{"compound": "CaLa3Fe", "space_group": "Pm-3m", "method": "r²SCAN", "convex hull distance ΔE_hull [meV/atom]": 162, "atomization energy per atom [eV atom⁻¹]": 3.55, "DOS(E_F) [per eV per atom]": 0.95, "γ_band [mJ/(mol K²)]": 11.20, "calculated density [g/cm3]": 4.90}
{"compound": "Y₅Sb₃", "space_group": "P6₃/mcm", "method": "r2SCAN+rVV10", "convex hull distance ΔE_hull [meV/atom]": 0.0, "atomization energy per atom [eV atom⁻¹]": 4.88, "DOS(E_F) [per eV per atom]": 0.61, "γ_band [mJ/(mol K²)]": 11.44, "calculated density [g/cm3]": 6.15, "ΔE_f with SOC [eV atom⁻¹]": -1.116, "measured": "formation enthalpy = -888.4 kJ/mol (powder, high-temperature direct synthesis calorimetry)"}
{"compound": "La₂PdZn₄Si₃", "space_group": "P4̄m2", "method": "r²SCAN", "convex hull distance ΔE_hull [meV/atom]": 91, "atomization energy per atom [eV atom⁻¹]": 3.74, "DOS(E_F) [per eV per atom]": 0.36, "γ_band [mJ/(mol K²)]": 8.5, "calculated density [g/cm3]": 6.50}
{"compound": "Cs₂CrPu₂Se₆", "space_group": "C2/m", "method": "r2SCAN+rVV10", "convex hull distance ΔE_hull [meV/atom]": 58, "atomization energy per atom [eV atom⁻¹]": 4.12, "DOS(E_F) [per eV per atom]": 0.62, "γ_band [mJ/(mol K²)]": 16.1, "calculated density [g/cm3]": 5.92, "ΔE_f with SOC [eV atom⁻¹]": -1.490}
{"compound": "Rh₂CuZn", "space_group": "C2/m", "method": "r²SCAN", "convex hull distance ΔE_hull [meV/atom]": 80, "atomization energy per atom [eV atom⁻¹]": 4.20, "DOS(E_F) [per eV per atom]": 0.83, "γ_band [mJ/(mol K²)]": 7.84, "calculated density [g/cm3]": 10.55}
{"compound": "CuZn₁₃", "space_group": "C2/m", "method": "r²SCAN", "convex hull distance ΔE_hull [meV/atom]": 28, "atomization energy per atom [eV atom⁻¹]": 1.64, "DOS(E_F) [per eV per atom]": 0.24, "γ_band [mJ/(mol K²)]": 8.1, "calculated density [g/cm3]": 7.68}
{"compound": "Ba₂SrPt", "space_group": "Pnna", "method": "r²SCAN", "convex hull distance ΔE_hull [meV/atom]": 0.0, "atomization energy per atom [eV atom⁻¹]": 3.47, "DOS(E_F) [per eV per atom]": 0.42, "γ_band [mJ/(mol K²)]": 3.96, "calculated density [g/cm3]": 4.77, "ΔE_f with SOC [eV atom⁻¹]": -0.548}
{"compound": "Ti4ZnSn", "space_group": "C2/m", "method": "r²SCAN", "convex hull distance ΔE_hull [meV/atom]": 62, "atomization energy per atom [eV atom⁻¹]": 4.17, "DOS(E_F) [per eV per atom]": 0.49, "γ_band [mJ/(mol K²)]": 6.96, "calculated density [g/cm3]": 6.04, "ΔE_f with SOC [eV atom⁻¹]": -0.255}
{"compound": "AgCr₂Te₄", "space_group": "Fd3̄m", "method": "r2SCAN+rVV10", "convex hull distance ΔE_hull [meV/atom]": 0.0, "atomization energy per atom [eV atom⁻¹]": 3.32, "DOS(E_F) [per eV per atom]": 0.37, "γ_band [mJ/(mol K²)]": 6.09, "calculated density [g/cm3]": 6.44, "ΔE_f with SOC [eV atom⁻¹]": -0.364}
{"compound": "ordered Sr₀.₅Ca₀.₅YIn₂", "space_group": "R3̄m", "method": "r²SCAN", "convex hull distance ΔE_hull [meV/atom]": 57, "atomization energy per atom [eV atom⁻¹]": 3.26, "DOS(E_F) [per eV per atom]": 0.50, "γ_band [mJ/(mol K²)]": 4.72, "calculated density [g/cm3]": 5.58}
{"compound": "Ba₂Au₄Ga₃Si", "space_group": "P4̄m2", "method": "r²SCAN", "convex hull distance ΔE_hull [meV/atom]": 23, "atomization energy per atom [eV atom⁻¹]": 3.68, "DOS(E_F) [per eV per atom]": 0.55, "γ_band [mJ/(mol K²)]": 13.0, "calculated density [g/cm3]": 9.59, "ΔE_f with SOC [eV atom⁻¹]": -0.597}
{"compound": "α-ditantalum carbide (Ta2C)", "method": "r²SCAN", "convex hull distance ΔE_hull [meV/atom]": 0.0, "atomization energy per atom [eV atom⁻¹]": 8.54, "DOS(E_F) [per eV per atom]": 0.21, "γ_band [mJ/(mol K²)]": 1.47, "calculated density [g/cm3]": 14.99, "ΔE_f with SOC [eV atom⁻¹]": -0.713, "measured": "density = 15.1 g/cm³ (298 K), formation enthalpy = -48.5 kcal/mol, or -0.701 eV/atom (298 K); Ta2C (hexagonal): cohesive energy = 8.58 eV per atom (atomization energy from thermochemical data at 298 K)"}
{"compound": "Ag₂AuAsTe₄", "space_group": "P2/m", "method": "r2SCAN+rVV10", "convex hull distance ΔE_hull [meV/atom]": 39, "atomization energy per atom [eV atom⁻¹]": 2.93, "DOS(E_F) [per eV per atom]": 0.24, "γ_band [mJ/(mol K²)]": 4.48, "calculated density [g/cm3]": 8.22, "ΔE_f with SOC [eV atom⁻¹]": -0.023}
{"compound": "Y5CoGa2", "space_group": "Pbam", "method": "r²SCAN", "convex hull distance ΔE_hull [meV/atom]": 49, "atomization energy per atom [eV atom⁻¹]": 4.27, "DOS(E_F) [per eV per atom]": 0.50, "γ_band [mJ/(mol K²)]": 9.52, "calculated density [g/cm3]": 5.42}
{"compound": "MgNi₅B₂", "space_group": "Immm", "method": "r²SCAN", "convex hull distance ΔE_hull [meV/atom]": 86, "atomization energy per atom [eV atom⁻¹]": 4.91, "DOS(E_F) [per eV per atom]": 0.44, "γ_band [mJ/(mol K²)]": 8.24, "calculated density [g/cm3]": 6.80}
{"compound": "Mn6GaAl", "space_group": "P4/mmm", "method": "r²SCAN", "convex hull distance ΔE_hull [meV/atom]": 40, "atomization energy per atom [eV atom⁻¹]": 3.36, "DOS(E_F) [per eV per atom]": 0.67, "γ_band [mJ/(mol K²)]": 12.72, "calculated density [g/cm3]": 6.24}